monoclinic Sr2SiO4: calculated and measured properties

Formation energy. Calculations give -3.347 eV/atom with r²SCAN+D3(BJ)-ATM, -2.904 eV/atom with rMS-RPBEl, -3.065 eV/atom with SevenNet-0 (machine-learned potential), -3.029 eV/atom with SevenNet-l3i5 (machine-learned potential), -3.296 eV/atom with DFT-r2SCAN, -3.288 eV/atom with MACE-MPA-0+D3(BJ) (machine-learned potential), -3.177 eV/atom with MACE-MPA-0 (machine-learned potential), -3.33 eV/atom with r²SCAN0, -3.356 eV/atom with r²SCAN+D3(BJ), -3.176 eV/atom with SevenNet-0+D3(BJ) (machine-learned potential), -3.121 eV/atom with DFT-HSE06, -3.34 eV/atom with the RPA on formation and cohesion (on r²SCAN's orbitals), -3.12 eV/atom with DFT-PBEsol and -3.358 eV/atom with r²SCAN+rVV10. Experiment gives -2329 kJ/mol, or -3.448 eV/atom (formation enthalpy, monoclinic).

Heat capacity at 300 K. Calculations give 131.6 J/(K mol Sr2SiO4) with a learned potential, quasi-harmonic to first order, at constant pressure, without any electrons' part, on a structure that the potential relaxed and DFT didn't, 133 J/(K mol Sr2SiO4) with DFT-r2SCAN and 133 J/(K mol Sr2SiO4) with r²SCAN, quasi-harmonic to first order, at constant pressure, with the electrons' part, if any. Measurements give 134.3 J/(mol K) (heat capacity, 298.15 K, evaluated compilation).